Calculations on TaNbN2 (P-3m1) (+1.5% biaxial strain in the (11-20) plane) with optB88-vdW yield a volume of 11.2 Å³ per atom. Calculations on the Lu–Mg complex (Lu$_\text{Hf}$–Mg$_\text{Hf}$) in monoclinic hafnium oxide (P2$_{1}$/c, No. 14) with PBE0 yield a binding energy (positive if they attract) (Lu_Hf(-1) + Mg_Hf(-2) → Lu_Hf–Mg_Hf(-3)) of -0.32 eV. With r2SCAN+rVV10, we obtain for C$_{18}$H$_{16}$O$_{4}$ (P$\bar{1}$, No. 2) a formation energy of -0.21 eV per atom. With MACE-MPA-0 (machine-learned potential), we obtain for Ir$_{2}$CoNi (C2/m, No. 12) (+0.75% uniaxial strain along [100]) a lowest optical phonon at the zone centre (negative if imaginary) of 100.6 cm⁻¹. Calculations on SrRhPdAl$_{5}$ (Imm2, No. 44) with r²SCAN yield a mean Bader charge (Sr) of 1.36 e, a mean Bader charge (Rh) of -4.01 e, a mean Bader charge (Pd) of -3.47 e and a mean Bader charge (Al) of 1.22 e. Calculations on BL Cu$_{3}$Se$_{2}$O$_{6}$Cl$_{2}$ with r2SCAN+rVV10 yield a work of separation of 0.288 J/m², a shear stiffness of 23.7 GPa/nm and a gap between the layers' outermost nuclei of 1.83 Å. With HSE06+D3, we obtain for zircon-type terbium vanadate a bulk modulus of 149 GPa. Experimentally, TbVO4 (I41/amd) has a bulk modulus of 122 GPa (zircon, powder, 300 K, high-pressure synchrotron XRD). Calculations on BaPdPtGa (R3m, No. 160) with r²SCAN yield a plasma frequency of 4.43 eV, a rms Fermi velocity of 6.43 ×10⁵ m/s, a resistivity times mean free path of 17.4 ×10⁻¹⁶ Ω m², a lowest plasma frequency of 2.22 eV, a highest plasma frequency of 5.20 eV and a resistivity times mean free path along best axis of 13.2 ×10⁻¹⁶ Ω m². With r²SCAN, we obtain for Pd$_{5}$Al$_{6}$(01$\bar{1}$2) (P$\bar{3}$m1, No. 164) a surface energy of 1.39 J/m². With HSE06 + SOC, we obtain for holes in the valence band of Sb$_{4}$Te$_{3}$ (R$\bar{3}$m, No. 166) a Seebeck coefficient at 600 K (doping 1e+19 per cm³) of 57 μV/K and a Seebeck coefficient at 600 K (doping 1e+20 per cm³) of 58 μV/K. With r²SCAN, we obtain for Cs$_{2}$U$_{4}$Nb$_{4}$O$_{23}$ (Cm, No. 8) a mean Bader charge (Cs) of 0.93 e, a mean Bader charge (U) of 3.05 e, a mean Bader charge (Nb) of 2.86 e and a mean Bader charge (O) of -1.11 e. Calculations on NaGeAs (R3m, No. 160) with GGA-PBEsol yield a formation energy of -0.27 eV per atom.